Calculated properties

Crystal; Space group; Method; Volume [Å3/atom]; measured
orthorhombic BaAcGe3; Fmmm; HSE06; 31; -
monoclinic Cs3PmTm2Te6; C2/m; r2SCAN+rVV10; 39; -
rhombohedral Ca2Rh3Zn; R-3m; PBEsol; 17; -
Nd3CuGeSe7; P63; r2SCAN+rVV10; 24; -
orthorhombic SrPdNiGa5; Imm2; PBEsol; 18; -
C14H12O2S2; P-1; r2SCAN+rVV10; 10; -
monoclinic K2ThIBr5; Cm; r2SCAN+D3(BJ); 41; -
triclinic C6H26N4O10S2; P-1; r2SCAN+rVV10; 8; volume = 8.36 Å³/atom (150 K, diffraction)